Calculated properties

orthorhombic HfSn₂GeO₈ (Cmmm, orthorhombic) by PBEsol => volume 11.5 Å^3/atom
YMn9Si2 (I41/amd) by r2SCAN => volume 15.0 Å^3/atom
tetragonal Ti₈Fe₂InGa₅ (I4/mmm, tetragonal) by r2SCAN => volume 15.3 Å^3/atom
monoclinic Na₃Li₄SrAg₂Mg₂Te₈ (C2, monoclinic) by r2SCAN => volume 28.1 Å^3/atom
Ba3Sn4P6 (P21/m) by r²SCAN+rVV10 => volume 28.8 Å^3/atom
C11H11N3O2 (P-1) by r²SCAN+rVV10 => volume 9.3 Å^3/atom
rhombohedral La₂NiVO₆ (R3̄, rhombohedral) by PBEsol (remark: not the ground state) => volume 11.5 Å^3/atom
tetragonal Ga₂AlP₂N (I4̄m2, tetragonal) by PBEsol => volume 16.9 Å^3/atom
Li2FeSiO4 (Pmn21) by r²SCAN+U => volume 10.3 Å^3/atom; vs lab value: volume = 10.44 Å³/atom (diffraction)
orthorhombic La₆N₃S₄Br (Pnma, orthorhombic) by r2SCAN => volume 24.0 Å^3/atom; vs lab value: volume = 23.52 Å³/atom (diffraction)
tetragonal K₂ScCl₅ (P4/mmm, tetragonal) by r²SCAN+D3(BJ)-ATM+SOC => volume 30.4 Å^3/atom
LiAlS2 (I-42d) by r2SCAN => volume 19.7 Å^3/atom
triclinic BaAg₂SiTeS₃ (P1, triclinic) by r²SCAN+rVV10 => volume 24.8 Å^3/atom
monoclinic VO(SeO₄) (C2/c, monoclinic) by r2SCAN => volume 12.4 Å^3/atom
AsN2F5 (Immm) by HSE06+D3 (remark: doubtful: two programs disagree under rev-vdW-DF2) => volume 16.1 Å^3/atom
orthorhombic Mn₃AlB₄ (Pmmm, orthorhombic) by r2SCAN => volume 8.9 Å^3/atom